Sc3TiAl4 (P4/mmm, #123) / r2SCAN meta-GGA / mean atomic volume: 18.4 A^3/atom
ErSi (Cmcm), neutral Er vacancy, Er-rich / r2SCAN meta-GGA / E_f (unrelaxed): 3.58 eV
Zr2SnC MAX phase (P63/mmc) / r2SCAN meta-GGA / small-sphere absorption in water over the 400–700 nm range: 14 μm²/μm³ / small-sphere absorption in water over the 700–1350 nm range: 6.7 μm²/μm³
HgF2 (Fm-3m, #225) / r2SCAN0 / cell parameter a: 5.509 angstrom; vs experiment: a = 5.54 Å (fluorite type)
Mg2PdPt (I4/mmm, #139) / revTPSS / magnetic moment: 0.00 Bohr magnetons per atom
Sr2ZnAsN (P2_1/m, #11), holes / HSE06 with spin–orbit coupling / peak τ-scaled power factor σS²/τ at 300 K under the constraint abs(S) ≥ 100 μV K⁻¹: 8.1 ×10¹⁰ W/(m K² s)
AlB2-type CrB2 (P6/mmm) / MS2 / isotropic modulus of rigidity: 218 GPa / Young's modulus (isotropic average): 506 GPa / polycrystalline Poisson's ratio ν: 0.163 / stiffness matrix element C11: 661 GPa / stiffness matrix element C12: 98.2 GPa / stiffness matrix element C13: 86.4 GPa; vs experiment: shear modulus = 175 GPa (single crystal, 300 K, rectangular parallelepiped resonance), Young's modulus = 540 GPa, Poisson's ratio = 0.207 (300 K, Hill average of measured elastic constants), C11 = 583.7 GPa (single crystal, 300 K, rectangular parallelepiped resonance), C12 = 117.3 GPa (single crystal, 300 K, rectangular parallelepiped resonance), C13 = 119.7 GPa (single crystal, 300 K, rectangular parallelepiped resonance)
C2H6Zn (P2_1/c, #14), P = 2 GPa / rVV10 / mean atomic volume: 8.4 A^3/atom
Li2IrIn (F-43m), electrons / HSE06 with spin–orbit coupling / (S²σ/τ)_max at T = 300 K: 1.2 ×10¹⁰ W/(m K² s) / (S²σ/τ)_max at T = 600 K: 5.0 ×10¹⁰ W/(m K² s) / (S²σ/τ)_max at T = 900 K: 11 ×10¹⁰ W/(m K² s)
CaInBi (Pnma, #62) / r2SCAN+rVV10 / Fermi-level density of states: 0.24 per eV per atom
LiCrS2 (P-3m1) / RPA@r2SCAN (remark: not the ground state; doubtful: it includes the strain energy of another functional's geometry) / enthalpy of formation: -1.30 eV atom⁻¹
CdZn3Se4 (P-43m, #215), Se-on-Zn antisite defect (Se_Zn) / r2SCAN with HSE06 band edges (remark: further charges may be stable) / PL FWHM (300 K, electron capture, initial charge +1): 0.40 eV
B3GaN4 (P3m1) / GFN1-xTB (tight binding) / hole effective mass (harmonic mean over directions): 2.617 m_e / modulus of rigidity (Hill average): 194.9 GPa / Young's modulus E in the Hill approximation: 471.6 GPa / stiffness matrix element C11: 552.7 GPa / stiffness matrix element C12: 132.5 GPa
BaCaPd4In2 (P-6m2, #187) / r2SCAN meta-GGA / orbital-resolved DOS at EF for Ba 5d (eV⁻¹ per Ba atom): 0.46 / orbital-resolved DOS at EF for Ca 3d (eV⁻¹ per Ca atom): 0.26 / orbital-resolved DOS at EF for Pd 4d (eV⁻¹ per Pd atom): 0.17 / orbital-resolved DOS at EF for In 5s (eV⁻¹ per In atom): 0.063 / orbital-resolved DOS at EF for In 5p (eV⁻¹ per In atom): 0.60
TaNb2VTe8 (R3m, #160) / r2SCAN+rVV10 / orbital-resolved DOS at EF for Ta 5d (eV⁻¹ per Ta atom): 0.93 / orbital-resolved DOS at EF for Nb 4d (eV⁻¹ per Nb atom): 0.77 / orbital-resolved DOS at EF for V 3d (eV⁻¹ per V atom): 0.65 / orbital-resolved DOS at EF for Te 5s (eV⁻¹ per Te atom): 0.008 / orbital-resolved DOS at EF for Te 5p (eV⁻¹ per Te atom): 0.15
wurtzite CdTe (P63mc), electrons / HSE06 with spin–orbit coupling / S (900 K, doping 1e+18 cm⁻³): -351 uV/K / S (900 K, doping 1e+19 cm⁻³): -170 uV/K
AgGa3As2Se2 (P-4m2, #115), substitutional Sr impurity at the Ag site (Sr_Ag) / r2SCAN with HSE06 band edges / (+/0) CTL above the VBM: 0.93 eV / (+/0) CTL below the CBM: 0.01 eV
Ca3Ni7B2 (R-3m, #166) / r2SCAN with spin–orbit coupling (remark: The undoped crystal's own electrons and holes change the coefficient by 10 μV/K or more up to 10²¹ per cm³ at 300 K, up to 10²¹ at 600 K and up to 10²¹ at 900 K, and the second set's often at heavier doping and lower temperature too. Those values, of which some even have their sign reversed, hang on the overlap, and on giving electrons and holes the same relaxation time. r2SCAN can close a real gap. HSE06 gives these bands no gap) / undoped electrical conductivity over relaxation time at 300 K: 99 ×10¹⁸ per Ω m s / undoped electrical conductivity over relaxation time at 600 K: 110 ×10¹⁸ per Ω m s / undoped electrical conductivity over relaxation time at 900 K: 120 ×10¹⁸ per Ω m s
BaGe2As2 (P42mc) / HSE06 with spin–orbit coupling / intrinsic Seebeck coefficient at 600 K: -13 uV/K / intrinsic Seebeck coefficient at 900 K: -4 uV/K
Cd3BeTe4 (P-43m, #215) / GW (G0W0@HSE06) / calculated energy band gap: 2.53 eV
RbCdIn6 (P4/mmm, #123) / r2SCAN meta-GGA / interband imaginary permittivity ε″ at 3 eV: 12 / interband imaginary permittivity ε″ at 5 eV: 2.6
CuZn2AlTe4 (I-42m, #121) / r2SCAN's bands fitted to HSE06's (with spin-orbit coupling) / energy gap Eg of the band structure used, at the HSE06+SOC level: 2.03 eV
MoAl4 (Cm, #8) / r2SCAN+SOC / electronic density of states near the Fermi level (within about 0.4 eV): 0.337 states/eV per atom
RhPdZn2 (Fm-3m) / r2SCAN meta-GGA / interband imaginary permittivity ε″ at 3 eV: 11 / interband imaginary permittivity ε″ at 5 eV: 4.8